First-principles data

We ran DFT (PBEsol) on tetragonal NbIn (I4₁/amd, tetragonal) (constrained to the NbAl lattice) and found that its DOS within ~0.2 eV of E_F is 0.485 states/eV per atom, its mean carrier speed at the Fermi energy is 3.679 10⁵ m/s, its polarization-averaged intraband plasma energy is 3.242 eV, its basal-plane Drude plasma energy ħω_p is 2.855 eV, its c-axis unscreened plasma energy is 3.902 eV and its ρ × λ (directional average) is 19.31 10⁻¹⁶ Ω m².
We ran SCAN on SrPb3 (Pm-3m) (+3% biaxial strain in the (111) plane, other dimensions held) and found that its DOS within ~0.2 eV of E_F is 0.361 states/eV per atom, its total energy per atom referenced to zero strain is 15.24 meV per atom and its direction-averaged in-plane stress σ_ip (positive for tension) is 2.424 GPa.
When gamma-TiAl (P4/mmm) is calculated with revPBE, the DOS within ~0.2 eV of E_F is 0.909 states/eV per atom and the mean carrier speed at the Fermi energy is 3.693 10⁵ m/s.
We ran DFT (LDA) on tetragonal TaW₂ (I4/mmm, tetragonal) and found that its DOS within ~0.2 eV of E_F is 0.363 states/eV per atom and its mean carrier speed at the Fermi energy is 8.629 10⁵ m/s.
We ran DFT (PBE) on tetragonal HfZr₃N₄ (I4/mmm, tetragonal) and found that its DOS within ~0.2 eV of E_F is 0.319 states/eV per atom.
When L12 Pt₃Sn (at 12 gigapascals) is calculated with DFT (LDA), the DOS within ~0.2 eV of E_F is 0.286 states/eV per atom and the mean carrier speed at the Fermi energy is 3.343 10⁵ m/s.
When GaSi3 (Fm-3m) is calculated with WC (remark: doubtful), the DOS within ~0.2 eV of E_F is 0.485 states/eV per atom and the mean carrier speed at the Fermi energy is 12.26 10⁵ m/s.
When TaNbC2 (R-3m) is calculated with r²SCAN+SOC, the DOS within ~0.2 eV of E_F is 0.331 states/eV per atom and the mean carrier speed at the Fermi energy is 7.637 10⁵ m/s.
We ran DFT (r2SCAN) on trigonal HfMoC (P3m1, trigonal) and found that its DOS within ~0.2 eV of E_F is 0.486 states/eV per atom, its mean carrier speed at the Fermi energy is 2.138 10⁵ m/s, its polarization-averaged intraband plasma energy is 1.811 eV, its basal-plane Drude plasma energy ħω_p is 1.899 eV, its c-axis unscreened plasma energy is 1.619 eV and its ρ × λ (directional average) is 32.19 10⁻¹⁶ Ω m².
When tetragonal RhPtNiAl₃ (P4mm, tetragonal) is calculated with DFT (PBE), the DOS within ~0.2 eV of E_F is 0.382 states/eV per atom.
When NiAs-type SnCu (uniaxial strain ∥ [0001]: +2%, transverse dimensions constant) is calculated with DFT (PBE), the DOS within ~0.2 eV of E_F is 0.336 states/eV per atom and the mean carrier speed at the Fermi energy is 11.44 10⁵ m/s.
When cubic Nb₃Sn is calculated with WC, the DOS within ~0.2 eV of E_F is 1.475 states/eV per atom.
We ran DFT (r2SCAN) on ZnPt (Pm-3m) and found that its DOS within ~0.2 eV of E_F is 0.447 states/eV per atom, its polarization-averaged intraband plasma energy is 7.140 eV and its ρ × λ (directional average) is 8.546 10⁻¹⁶ Ω m².
We ran LAK on InBNAs (R3m) (remark: doubtful) and found that its DOS within ~0.2 eV of E_F is 0.182 states/eV per atom.
When fluorite-type PtGa₂ is calculated with DFT (r2SCAN), the DOS within ~0.2 eV of E_F is 0.352 states/eV per atom, the mean carrier speed at the Fermi energy is 11.40 10⁵ m/s, the polarization-averaged intraband plasma energy is 8.468 eV and the ρ × λ (directional average) is 8.133 10⁻¹⁶ Ω m².
When D019 MoRh₃ is calculated with DFT (r2SCAN), the DOS within ~0.2 eV of E_F is 0.789 states/eV per atom.
We ran DFT (PBEsol) on the (100) surface of MnP-type PdSi (Pnma) (11.2 Å film) and found that its DOS within ~0.2 eV of E_F is 0.413 states/eV per atom.
When orthorhombic Al₄N₃As (Pmm2, orthorhombic) is calculated with DFT (r2SCAN) (remark: doubtful: the k-mesh, or the interpolation on it, may be too coarse), the DOS within ~0.2 eV of E_F is 0.099 states/eV per atom.
When a sheet of VGe2As (R3m) (3 layers) is calculated with DFT (LDA), the DOS within ~0.2 eV of E_F is 0.582 states/eV per atom.
We ran DFT (PBEsol) on hexagonal TaAl₂ (P6/mmm, hexagonal) and found that its DOS within ~0.2 eV of E_F is 0.638 states/eV per atom, its mean carrier speed at the Fermi energy is 4.065 10⁵ m/s, its arithmetic mean of the Voigt and Reuss shear moduli is 53.16 GPa, its VRH Young's modulus is 142.3 GPa, its single-crystal elastic constant C11 is 186.4 GPa and its single-crystal elastic constant C12 is 143.1 GPa.
When hexagonal CdTe (P6₃/mmc, hexagonal) is calculated with DFT (LDA), the DOS within ~0.2 eV of E_F is 0.225 states/eV per atom and the mean carrier speed at the Fermi energy is 5.039 10⁵ m/s.
When cubic RuPtAgAl (F4̄3m, cubic) is calculated with rVV10, the DOS within ~0.2 eV of E_F is 0.957 states/eV per atom and the mean carrier speed at the Fermi energy is 3.306 10⁵ m/s.
We ran vdW-DF on Ti2PdZn (P4/mmm) (-3% biaxial strain in the (001) plane, other dimensions held) and found that its DOS within ~0.2 eV of E_F is 1.083 states/eV per atom, its mean carrier speed at the Fermi energy is 2.631 10⁵ m/s, its total energy per atom referenced to zero strain is 23.44 meV per atom and its direction-averaged in-plane stress σ_ip (positive for tension) is -8.541 GPa.
We ran DFT (r2SCAN) on hexagonal close-packed Y (-0.75% (112̄0) biaxial strain) and found that its DOS within ~0.2 eV of E_F is 1.830 states/eV per atom, its mean carrier speed at the Fermi energy is 2.857 10⁵ m/s, its total energy per atom referenced to zero strain is 0.983 meV per atom and its direction-averaged in-plane stress σ_ip (positive for tension) is -0.626 GPa.
When tetragonal InZnSb (P4/nmm, tetragonal) (constrained to the NaZnSb lattice) is calculated with LDA (VWN), the DOS within ~0.2 eV of E_F is 0.366 states/eV per atom.
We ran DFT (PBEsol) on tetragonal TiTaGe₂ (P4/mmm, tetragonal) and found that its DOS within ~0.2 eV of E_F is 0.778 states/eV per atom, its polarization-averaged intraband plasma energy is 6.143 eV, its basal-plane Drude plasma energy ħω_p is 6.441 eV, its c-axis unscreened plasma energy is 5.498 eV, its ρ × λ (directional average) is 7.726 10⁻¹⁶ Ω m² and its in-plane ρλ product is 7.204 10⁻¹⁶ Ω m².
When Rb (Im-3m) (-0.8% biaxial strain in the (001) plane) is calculated with WC, the DOS within ~0.2 eV of E_F is 0.890 states/eV per atom and the mean carrier speed at the Fermi energy is 7.330 10⁵ m/s.
When hexagonal LaGeSi (P6₃/mmc, hexagonal) is calculated with DFT (r2SCAN), the DOS within ~0.2 eV of E_F is 0.683 states/eV per atom, the polarization-averaged intraband plasma energy is 6.107 eV, the basal-plane Drude plasma energy ħω_p is 6.675 eV, the c-axis unscreened plasma energy is 4.775 eV, the ρ × λ (directional average) is 9.112 10⁻¹⁶ Ω m² and the in-plane ρλ product is 7.878 10⁻¹⁶ Ω m².
As measured, Ir (Fm-3m) has a product of resistivity and mean free path of 3.8 10⁻¹⁶ Ω m² (film, 295 K, by Fuchs' model, Fuchs-Sondheimer fit of resistivity against thickness). We ran optB88-vdW on Ir (+1.5% (001) biaxial strain) and found that its DOS within ~0.2 eV of E_F is 1.004 states/eV per atom, its mean carrier speed at the Fermi energy is 7.448 10⁵ m/s, its polarization-averaged intraband plasma energy is 10.31 eV, its basal-plane Drude plasma energy ħω_p is 10.38 eV, its c-axis unscreened plasma energy is 10.17 eV and its ρ × λ (directional average) is 3.737 10⁻¹⁶ Ω m².
When orthorhombic Nb₂IrCu (Pmm2, orthorhombic) (constrained to the Mo₂IrCu lattice) is calculated with DFT (PBE), the DOS within ~0.2 eV of E_F is 0.769 states/eV per atom and the mean carrier speed at the Fermi energy is 3.688 10⁵ m/s.
We ran revPBE on trigonal NiCuSn₂ (P3̄m1, trigonal) (constrained to the AuCuSn₂ lattice) and found that its DOS within ~0.2 eV of E_F is 0.613 states/eV per atom and its mean carrier speed at the Fermi energy is 6.256 10⁵ m/s.
We ran DFT (LDA) on trigonal RuNi (P3̄m1, trigonal) and found that its DOS within ~0.2 eV of E_F is 1.464 states/eV per atom and its mean carrier speed at the Fermi energy is 2.748 10⁵ m/s.